Calculated properties

We ran r2SCAN+rVV10 on orthorhombic GdFe(CN)6·4H2O [Cmcm, orthorhombic] and found that its Curie temperature is 6.7 K, its mean-field critical temperature is 11 K, its Weiss temperature is -3.5 K, its total magnon bandwidth W_mag is 6.7 meV, its spin stiffness D is 6.8 meV Å² and its exchange stiffness constant is 0.05 pJ/m.
When orthorhombic Ba2OSnSr [Imma, orthorhombic] is calculated with r2SCAN+rVV10, the shear elastic modulus is 29.7 GPa, the elastic modulus (E) is 72.9 GPa, the Poisson's ratio σ is 0.23, the density is 5.41 g/cm3, the bulk modulus of elasticity is 44.3 GPa and the AU is 0.25.
When cubic tin monoselenide [Pm-3m, cubic] (on the lattice of SnTe) is calculated with DFT (PBEsol), the calculated energy gap is 0.00 eV. Experiment gives unstrained SnSe (B29, Pnma) a band gap of 0.88 eV.
We ran r2SCAN+rVV10 on monoclinic Br6Hg7P4 [P21/c, monoclinic] and found that its hull distance is 0.0 meV atom⁻¹, its cohesive energy Ec is 2.04 eV atom⁻¹, its density is 7.53 g/cm3 and its formation energy with SOC is -0.388 eV atom⁻¹.
We ran r2SCAN+rVV10 on Ba6As3O2 [I4/mmm] and found that its reflectance at 450 nm is 27 %, its reflectance at 550 nm is 23 %, its reflectance at 633 nm is 19 % and its reflectance at 650 nm is 18 %.
When monoclinic Br2Cl2Zr [P2/c, monoclinic] is calculated with r2SCAN+rVV10 shifted to the HSE06 gap, the lowest photon energy with direct absorption coefficient α_dir ≥ 1 μm⁻¹ is 4.21 eV, the calculated absorption onset energy minus bandgap is 0.15 eV, the lowest photon energy with direct absorption coefficient α_dir ≥ 10 μm⁻¹ is 4.50 eV, the direct contribution to the absorption coefficient at 589 nm is 0.00 per μm and the ideal solar cell efficiency for a 0.5 μm thick absorber with direct absorption only is 0.0 %.
When alpha-boron trioxide [P3121, trigonal] (started as P3121) is calculated with MACE-MPA-0 (machine-learned potential), the mean atomic volume is 10.2 Å3/atom. Measurements on it find a volume of 9.05 Å³/atom (diffraction).
When monoclinic FeSe2Tl [C2/m, monoclinic] is calculated with r2SCAN+rVV10, the formation energy per atom is -0.46 eV atom⁻¹.
We ran DFT (r2SCAN) on tetragonal ordered LaZn2In0.5Ga1.5 [P-4m2, tetragonal] and found that its In 5s PDOS per atom integrated over occupied states is 1.2, its band center ε_5s − EF of occupied In states is -5.90 eV, its In 5p PDOS per atom integrated over occupied states is 2.5, its band center ε_5p − EF of occupied In states is -3.10 eV, its Ga 4s PDOS per atom integrated over occupied states is 1.3 and its band center ε_4s − EF of occupied Ga states is -6.47 eV.
We ran DFT (r2SCAN) on Sr3MgSi2O8 [C2/c] (at 600 K) and found that its phonon frequency below which 50% of the heat is carried is 83 1/cm and its phonon frequency below which 90% of the heat is carried is 399 1/cm.
When an interstitial Cu atom in melt-quenched amorphous O0.4545Si0.3636N0.1818 is calculated with hybrid DFT (HSE06) (remark: this method missed its lab check in oxides; a learned potential made the glass; HSE06 spreads holes too much in silica; only 3 of 6 sites gave a value; often inside a band), the σ[ε_vert(+1→+2) − E_VBM] over sites is 0.39 eV.
When positive charge carriers (holes) in tetragonal Ag2MgSe4Sn [I-4, tetragonal] is calculated with r2SCAN + spin-orbit coupling (remark: The undoped crystal's own electrons and holes change the coefficient by 10 μV/K or more up to 10¹⁹ per cm³ at 900 K, and the second set's often at heavier doping and lower temperature too. Those values hang on the gap, and on giving electrons and holes the same relaxation time. r2SCAN usually makes a gap too narrow. HSE06 gives these bands a gap of 1.27 eV), the maximum PF/τ at 300 K with a Seebeck coefficient of at least 100 μV/K in magnitude is 8.0 ×10¹⁰ W/(m K² s).
We ran HSEsol on Sn2GeSTe2 [P3m1] and found that its calculated energy gap is 0.51 eV.
When CaAgLaGa [F-43m] is calculated with DFT (PBEsol), the elastic constant C44 is 33.17 GPa, the direction-averaged Drude plasma frequency is 4.290 eV, the (ρλ)_avg over directions is 13.73 10⁻¹⁶ Ω m², the ν (Hill average) is 0.302, the polycrystalline P-wave velocity is 3.789 km/s and the shear sound speed (polycrystalline) is 2.017 km/s.
We ran DFT (r2SCAN) on a neutral Pd vacancy (site 4 of 5) in tetragonal ordered Zr0.5Ti0.5Pd7 [P4/mmm, tetragonal] (32-atom cell) and found that its density of states within about 0.4 eV of the Fermi energy is 0.851 states/eV per atom.
We ran r2SCAN+rVV10 shifted to the HSE06 gap on rhombohedral Cl6SnZr [R-3, rhombohedral] and found that its real part of the refractive index at 589 nm with the electric field perpendicular to c is 2.23 and its refractive index along the c axis at 589 nm is 2.27.
We ran DFT (r2SCAN) on Ti5Co [P63/mmc] and found that its Ti 3d PDOS per atom integrated over occupied states is 3.0, its band center ε_3d − EF of occupied Ti states is -1.26 eV, its Co 3d PDOS per atom integrated over occupied states is 7.9 and its band center ε_3d − EF of occupied Co states is -2.24 eV.
We ran AM05 on orthorhombic chromium(II) orthosilicate [Fddd, orthorhombic] (remark: it relaxed far from the starting structure) and found that its Cr spin moment is 1.49 μB.
We ran r2SCAN+rVV10 on PdAu2Bi2Sb2 [C2/m] and found that its principal EFG component Vzz at the Pd site is -2.20 ×10²¹ V/m², its Pd NQCC (absolute value) is 35.2 MHz, its highest pure quadrupole resonance frequency of palladium is 10.4 MHz, its principal EFG component Vzz at the Bi site is 27.8 ×10²¹ V/m² and its EFG asymmetry parameter η at the Bi site is 0.07.
When MgGeP2 [P-4m2] is calculated with DFT (r2SCAN), the formation energy per atom is -0.33 eV atom⁻¹.
When rhombohedral ordered AlAs0.4Sb0.6 [R3m, rhombohedral] is calculated with hybrid DFT (HSE06), the effective mass of electrons is 0.13 mₑ.
When AlPS2Se2 [P1] is calculated with hybrid DFT (HSE06), the bulk modulus B0 is 22 GPa.
When Sc12Pt6In [Im-3] is calculated with DFT (r2SCAN), the magnetic moment per atom is 0.07 Bohr magnetons per atom.
When rhombohedral tin monophosphide [R-3m, rhombohedral] is calculated with rev-vdW-DF2, the calculated energy gap is 0.00 eV.
When tetragonal Bi2ClO4Tm [P4/mmm, tetragonal] is calculated with DFT (r2SCAN) (remark: 4f levels left out), the band gap pressure coefficient is -19.3 meV/GPa, the calculated band gap volume deformation potential is 1.39 eV, the calculated direct band gap deformation potential ∂Eg,dir/∂ln V is 2.11 eV and the bulk modulus of elasticity is 71.7 GPa.
We ran DFT (r2SCAN) on a neutral In vacancy in rhombohedral B3Ba3InO9 [R-3, rhombohedral] (site 3b at 0 0 0.5, In-rich) and found that its E_f (unrelaxed) is 9.46 eV and its net magnetic moment change Δμ is 3 μB.
We ran r2SCAN+rVV10 on orthorhombic PtGe2(101) deposited on cubic ScPdSb(100) and found that its minimum distance across the interface d_min is 2.52 Å and its interface dipole (ID) is 0.57 eV.
When rhombohedral B13C2 is calculated with BLYP, the density of states within about 0.4 eV of the Fermi energy is 0.236 states/eV per atom.
We ran DFT (r2SCAN) on triclinic KP2S6Y [P-1, triclinic] and found that its dNN(P–S) is 2.01 Å, its dNN(Y–S) is 2.79 Å and its dNN(K–S) is 3.15 Å.
We ran DFT (r2SCAN) on orthorhombic CuHfIrPt [Pmmm, orthorhombic] and found that its density of states at the Fermi level is 0.18 per eV per atom.
We ran r2SCAN+rVV10 on monoclinic Sb3Sr2Zn2 [C2/m, monoclinic] and found that its Zn 3d PDOS per atom integrated over occupied states is 10, its normalized first moment of the occupied Zn 3d projected density of states about the VBM is -7.74 eV, its Sb 5s PDOS per atom integrated over occupied states is 1.8, its normalized first moment of the occupied Sb 5s projected density of states about the VBM is -9.58 eV, its Sb 5p PDOS per atom integrated over occupied states is 4.6 and its normalized first moment of the occupied Sb 5p projected density of states about the VBM is -2.61 eV.
When P3221 SiO2(10-10) on P42/mnm MgF2(110) is calculated with r2SCAN+rVV10, the minimum distance across the interface d_min is 1.61 Å.